Calculated properties

[r2SCAN+rVV10 shifted to the HSE06 gap] orthorhombic Ag₃TaTe₂Se₂ (Cmm2, orthorhombic): static refractive index n(0) = 2.60, high-frequency dielectric constant = 6.75, n at 589 nm = 2.91, Δn (long-wavelength limit) = 0.066, birefringence (λ = 589 nm) = 0.148, optical absorption edge at 1 μm⁻¹ (direct transitions only) = 2.51 eV
[r²SCAN] cubic La₄PdZn (F-43m, cubic): optical dielectric constant (real part, 633 nm) = -15, optical dielectric constant (imaginary part, 633 nm) = 20
[r2SCANh] orthorhombic NaTa₃O₆ (Immm, orthorhombic): formation energy from the elements = -2.83 eV per atom
[LDA] tetragonal Mn₂AlGaN (P4/mmm, tetragonal), in the unit cell of Mn₂RuGaN: total magnetic moment per atom = 0.44 μB/atom
[r²SCAN] orthorhombic NaAl(CO₃)(OH)₂ (Imma, orthorhombic) (remark: without LO-TO splitting): ω_max(Γ) = 3432 cm-1; vs observed: highest zone-centre phonon = 3280 cm⁻¹ (powder, infrared absorption)
[r2SCAN with HSE06 band edges] HfTi3O8 (P-1), O vacancy, site 2i at 0.42 0.63 0.65 (remark: further charges may be stable): ZPL position for hole capture by a center of charge +1 = 3.16 eV, structural relaxation energy after a defect of charge +1 captures a hole = 0.40 eV, average phonon energy for hole capture in charge state +1 = 72 meV, S (Huang–Rhys, lower bound) for h⁺ capture at q = +1 = 5.5, classical hole capture barrier (q = +1) = 4.75 eV, Eem (radiative h⁺ capture, initial charge +1) = 2.76 eV
[r²SCAN] TiPd6Hg (P4/mmm): small-sphere absorption in water over the 400–700 nm range = 10 μm²/μm³, small-sphere absorption in water over the 700–1350 nm range = 3.5 μm²/μm³
[r²SCAN] tetragonal KAgC₂ (P4/mmm, tetragonal): lowest q = 0 optical phonon frequency ν_opt (minus sign if imaginary) = 64.02 cm-1
[r²SCAN] SrMg2ZnF8 (Cmmm): mh* along c = 4.2 m_0, hole mass along the a-axis = 4.3 m_0, hole effective mass along b = 36 m_0
[PBEsol] Mg2Cd2HgTe5 (Imm2), -0.8% biaxial strain in the (100) plane: lowest q = 0 optical phonon frequency ν_opt (minus sign if imaginary) = 21.99 cm-1
[PET-MAD-S 1.6+D3(BJ) (machine-learned potential)] monoclinic Al₂Se₅ (C2/m, monoclinic): lowest q = 0 optical phonon frequency ν_opt (minus sign if imaginary) = -65.82 cm-1
[PBEsol] Rb2LiAlF6 (P-3m1), -3% biaxial strain in the (11-20) plane (remark: without LO-TO splitting): ω_max(Γ) = 729 cm-1
[r²SCAN] cubic Tl₂VCl₆ (Fm-3m, cubic): density = 4.832 g/cc, ⟨dNN⟩ = 2.563 Å, unit-cell parameter a = 9.741 Å, mean shortest distance from Cl to any other atom = 2.310 Å
[r²SCAN] Cu₂Cd₀.₇₅Fe₀.₂₅GeSe₄ (I-42m, tetragonal), random mixed crystal: site-averaged size of the atomic-sphere spin moment on iron = 3.30 μB
[r2SCAN+rVV10] hexagonal CsNb₆I₁₁ (P6₃22, hexagonal): separation of the two highest valence bands in the VBM spin channel = 0.00 eV
[r2SCAN+rVV10] interface between TiN (001) and rock salt-type HfC (001): ideal work of separation (W_sep) = 1.44 J/m^2, work of adhesion (capped at twice the metal surface energy) = 1.44 J/m^2, wetting angle = 101 degrees, equilibrium interfacial distance d0 = 2.51 Å
[r2SCAN+rVV10] C4H9N3O2 (P21/c): electron occupation of the 2p subshell per carbon atom = 2.4, occupied C 2p band centre relative to the VBM = -5.57 eV, electron occupation of the 1s subshell per hydrogen atom = 0.6, occupied H 1s band centre relative to the VBM = -6.05 eV, electron occupation of the 2p subshell per oxygen atom = 4.7, occupied O 2p band centre relative to the VBM = -2.80 eV
[r²SCAN] NbRh₂Al₃, (110) slab, ca. 8 Å thick, in the ordered crystal's own setting, outermost Al sites occupied by Ag: E_vac − EF = 4.65 eV
[r2SCAN+rVV10] C10H19Cl2N5O2 (P21): electron occupation of the 2p subshell per nitrogen atom = 3.7, occupied N 2p band centre relative to the VBM = -6.02 eV, electron occupation of the 3p subshell per chlorine atom = 5.7, occupied Cl 3p band centre relative to the VBM = -0.71 eV
[r2SCAN+SOC] hexagonal Tm₂NiAs₂ (P6₃/mmc, hexagonal), mobile holes (h⁺) (remark: The undoped crystal's own electrons and holes change the coefficient by 10 μV/K or more up to 10²¹ per cm³ at 300 K, up to 10²¹ at 600 K and up to 10²¹ at 900 K, and the second set's often at heavier doping and lower temperature too. Those values, of which some even have their sign reversed, hang on the overlap, and on giving electrons and holes the same relaxation time. r2SCAN can close a real gap. In the DFT code and without spin-orbit coupling, HSE06 gives these bands no gap): thermoelectric power (TEP) at 900 K with doping of 1e+18 per cubic centimetre = -25 uV/K, thermoelectric power (TEP) at 900 K with doping of 1e+19 per cubic centimetre = -25 uV/K, thermoelectric power (TEP) at 900 K with doping of 1e+20 per cubic centimetre = -24 uV/K, thermoelectric power (TEP) at 900 K with doping of 1e+21 per cubic centimetre = -9 uV/K
[HSE06+SOC] rhombohedral PtS₂ (R-3m, rhombohedral), conduction electrons: thermoelectric power (TEP) at 300 K with doping of 1e+18 per cubic centimetre = -617 uV/K, thermoelectric power (TEP) at 300 K with doping of 1e+19 per cubic centimetre = -419 uV/K, thermoelectric power (TEP) at 300 K with doping of 1e+20 per cubic centimetre = -228 uV/K, thermoelectric power (TEP) at 300 K with doping of 1e+21 per cubic centimetre = -83 uV/K
[r²SCAN] monoclinic RuO(PO₄) (C2/c, monoclinic): phonon cut-off frequency ν_max = 1149 cm-1, highest longitudinal-optic mode frequency at the Brillouin zone centre = 1140 cm-1, DOS-weighted average phonon frequency ωav = 485 cm-1, Debye temp. (from avg. phonon frequency) = 931 K, width of the largest phonon bandgap = 86 cm-1, phonon zero-point energy EZP = 90.2 meV/atom
[optB88-vdW] K2MgZnAu2Se4 (C222): formation energy from the elements = -0.85 eV per atom
[r2SCAN+rVV10 with HSE06 band edges] α-V₂O₅ (Pmmn, orthorhombic), vanadium interstitial (remark: further charges may be stable): ZPL energy for electron capture by the +4 charge state = 1.89 eV, relaxation energy E_rel (electron capture, initial charge +4) = 0.45 eV, ⟨ħω⟩ (e⁻ capture, initial q = +4) = 73 meV, lower limit of the Huang-Rhys parameter for electron capture at q = +4 = 6.2, classical barrier for electron capture by multiphonon emission at a center of charge +4 = 1.14 eV, emission peak energy for radiative electron capture in charge state +4 = 1.44 eV